Computed values

## RbAuH2 (space group I4/mcm)
DFT (r2SCAN) results
energy above hull: 0.0 meV/atom
cohesive energy: 2.52 eV/atom
density: 6.05 g/cm³
formation energy with spin-orbit coupling: -0.307 eV/atom

## film of Nb (110) on B-terminated W2B (001)
r2SCAN+rVV10 results
remark: this method failed its lab check
work of separation: 5.50 J/m²
work of adhesion (at most twice the metal's surface energy): 4.96 J/m²
contact angle: 0 degrees

## Ge2 Lu1 Mn1 (space group Cmmm)
DFT (r2SCAN) results
formation energy: -0.6 eV/atom

## C8 Cs4 N8 S8 U1 (space group P4/n)
r2SCAN+rVV10 results
net magnetic moment: 0.1 μB/atom

## Tl3AsS4 (space group Pnma), on the r2SCAN+rVV10 structure
HISS results
theoretical least direct gap: 2.48 eV
experiment: band gap = 1.8 eV

## sulvanite-type copper tantalum selenide
r2SCAN+rVV10 results
theoretical band gap: 1.7 eV
experiment: band gap = 2.43 eV (powder, optical absorption)

## Hf1 O4 Sn1 (space group P2/c), temperature: 300
DFT (r2SCAN) results
lattice thermal conductivity along c at 300 K by the Boltzmann equation in r2SCAN: 18.29 W/(m K)

## ZnO2 (space group Pa-3)
DFT (r2SCAN) results
energy above hull: 213 meV/atom
cohesive energy: 3.27 eV/atom
density: 5.59 g/cm³
experiment: density = 5.5 g/cm³ (298 K)

## YPt2Al4 (space group Pnma)
DFT (r2SCAN) results
theoretical band gap: 0.0 eV

## tiemannite (mercury selenide), CB electrons
r2SCAN+SOC results
remark: The undoped crystal's own electrons and holes change the coefficient by 10 μV/K or more up to 10¹⁸ per cm³ at 300 K, up to 10¹⁹ at 600 K and up to 10¹⁹ at 900 K, and the second set's often at heavier doping and lower temperature too. Those values hang on the overlap, and on giving electrons and holes the same relaxation time. r2SCAN can close a real gap. HSE06 gives these bands no gap
highest power factor over relaxation time (300 K): 1.2 ×10¹⁰ W/(m K² s)
highest power factor over relaxation time (600 K): 3.1 ×10¹⁰ W/(m K² s)
highest power factor over relaxation time (900 K): 5.8 ×10¹⁰ W/(m K² s)

## C32H22Cd2N6O14 (space group P-1)
r2SCAN+rVV10 results
theoretical band gap: 2.3 eV

## Cu5Si (space group P-62m)
PET-MAD-S 1.6 (machine-learned potential) results
shear modulus (Hill average): 62.89 GPa
Young's modulus (Hill average): 165.1 GPa
elastic constant C11: 230.2 GPa
elastic constant C12: 119.9 GPa
elastic constant C13: 87.51 GPa
elastic constant C33: 272.4 GPa

## Nb3 Te4 (space group P6_3/m)
r2SCAN+rVV10 results
mean phonon frequency (Nb): 170 cm-1
mean phonon frequency (Te): 129 cm-1

## cubic GaN (111)A on top of orthorhombic Ca2SnO4 (010)
r2SCAN+rVV10 results
work of separation: 2.49 J/m²
shortest distance across: 1.86 Å
interface dipole: 0.81 eV

## Im-3m Na(110) on I4/mcm Co2B(110), fit 3
r2SCAN+rVV10 results
work of separation: 1.75 J/m²
shortest distance across: 2.80 Å
contact potential: -1.90 eV

## Au2 Ga1 In1 Te4(001) surface (space group I-4)
DFT (r2SCAN) results
surface ionization energy: 5.7 eV

## Ba4 Hf1 O6 (space group R-3c)
DFT (r2SCAN) results
bulk modulus: 84 GPa

## monoclinic MoTe2 (001) on top of rhombohedral BaSnF6 (11-20)
r2SCAN+rVV10 results
remark: this method failed a lab check: work of separation
work of separation: 0.23 J/m²

## I6 K2 La1 Rb1 (space group R3)
DFT (r2SCAN) results
lowest optical phonon at the zone centre (negative if imaginary): 24.63 cm⁻¹
mean electronic relative permittivity: 2.893
long-wavelength refractive index (mean over directions): 1.701
birefringence (extraordinary less ordinary index): 0.006

## Al1 Se4 Ti2 (space group C2/m)
r2SCAN+rVV10 results
shear modulus: 44 GPa
Young's modulus: 111 GPa

## orthorhombic yttrium orthoaluminate
DFT (r2SCAN) results
remark: without LO-TO splitting
highest zone-center phonon frequency: 737 cm-1

## As2 Sb1 (space group C2/m), 121Sb Mössbauer spectrum
r2SCAN+rVV10 results
isomer shift against InSb (Sb): -2.71 mm/s
quadrupole coupling (Sb): -3.48 mm/s
field gradient Vzz (Sb): 7.95 ×10²¹ V/m²
field gradient's asymmetry (Sb): 0.30

## half-Heusler ZrRhSb, N replacing Sb, under the most favorable growth conditions for the defect
r2SCAN with HSE06 band edges results
formation energy with Fermi level at valence band top (charge +2): 6.26 eV
formation energy with Fermi level at valence band top (charge +1): 5.96 eV
formation energy with Fermi level at valence band top (charge 0): 5.92 eV
formation energy with Fermi level at valence band top (charge -1): 6.49 eV
formation energy with Fermi level at valence band top (charge -2): 7.28 eV
formation energy with Fermi level at valence band top (charge -3): 8.32 eV

## Ir1 Sr2 (space group C2/m)
DFT (r2SCAN) results
states at the Fermi level: 0.51 per eV per atom

## Ba2BiZnS5 (space group Cmc21)
r2SCAN+rVV10 results
mean Bader charge (Ba): 1.48 e
mean Bader charge (Bi): 1.40 e
mean Bader charge (Zn): 0.91 e
mean Bader charge (S): -1.06 e

## C1 Ni1 Th2(150) surface (space group Cmcm), spin-paired calculation
DFT (r2SCAN) results
work function: 3.3 eV

## Ag1 Eu2 Si3 (space group Fddd)
DFT (r2SCAN) results
resistivity times mean free path along worst axis: 98.6 ×10⁻¹⁶ Ω m²
spin polarisation of current: 82 %

## vertical HfS2/PdSe2 heterostructure of monolayers
r2SCAN+rVV10 results
binding energy: 14.10 meV/Å²
spacing: 3.242 Å
interface dipole: 0.088 eV

## Co1 La2 O6 Sc1 (space group Fm-3m)
r2SCAN+U results
field gradient Vzz (La): 0.00 ×10²¹ V/m²
field gradient Vzz (Co): 0.00 ×10²¹ V/m²
field gradient Vzz (Sc): 0.00 ×10²¹ V/m²
field gradient Vzz (O): 2.98 ×10²¹ V/m²
field gradient's asymmetry (O): 0.00
quadrupole coupling size (O): 1.84 MHz

## CH2ClF (chlorofluoromethane) (space group P2_1), at p = 4 GPa
r2SCAN+D3(BJ) results
remark: without LO-TO splitting
highest zone-center phonon frequency: 3249 cm-1

## SrAg5 (space group P6/mmm)
hybrid DFT (HSE06) results
density of states within about 0.2 eV of the Fermi level: 0.333 states/eV per atom

## Ir2 Si2 Sr1 (space group P4/nmm)
DFT (r2SCAN) results
plasma frequency: 4.12 eV
rms Fermi velocity: 5.32 ×10⁵ m/s
resistivity times mean free path: 16.3 ×10⁻¹⁶ Ω m²
lowest plasma frequency: 2.05 eV
highest plasma frequency: 4.83 eV
resistivity times mean free path along best axis: 12.0 ×10⁻¹⁶ Ω m²